Measurements on Zn3N2 (cubic, Ia-3) find a density of 6.22 g/cm³ (298 K). r2SCAN meta-GGA gives Zn₃N₂ (#166) (nonmagnetic calculation) a density ρ of 5.75 g/cc and an atomisation energy per atom of 2.82 eV/atom. HSE06+D3 gives RbMgAsO₄·6H₂O (#31) a calculated Eg of 6.3 eV. Measurements on MgB2 (P6/mmm) find a shear modulus of 115.6 GPa (polycrystal, 295 K, resonant ultrasound spectroscopy), a Young's modulus of 273.5 GPa (ceramic, resonant ultrasound spectroscopy) and a Poisson's ratio of 0.181 (ceramic, resonant ultrasound spectroscopy). RPBE gives AlB2-type MgB2 (P6/mmm) an orientation-averaged shear modulus G of 114 GPa, an isotropic modulus of elasticity E of 270 GPa, an isotropic transverse contraction ratio of 0.182, an elastic tensor component C11 of 408 GPa, an elastic tensor component C12 of 55.2 GPa and an elastic tensor component C13 of 32.3 GPa. r2SCAN meta-GGA gives NASICON-type NaSn₂P₃O₁₂ (#148) a conduction-band effective mass parallel to the ab plane of 0.53 m_e and a c-axis electron effective mass of 0.50 m_e. Experimentally, unstrained SiC (cubic, F-43m) has a smallest direct gap of 6.0 eV (300 K). M05 predicts that 15R-SiC (#160) (+1.6% uniaxial strain parallel to [1-100]) has a calculated direct gap Eg,dir of 4.985 eV. r2SCAN meta-GGA gives LaCo4P12 (Im-3) an electronic density of states at the Fermi level N(EF) of 0.51 per eV per atom. r2SCAN meta-GGA gives Ti2Rh5Ir (Pbam) an average imaginary part of the interband relative permittivity (800–2500 nm) of 42. PBEsol+DMFT at 600 K with a fixed double counting gives TaRu3 (Pm-3m) a spectral weight on magnetic ions normalised to the total at the poorer edge of the DMFT energy gap, assigned 0 if there is no gap or a broad band sets it of 0.00 %.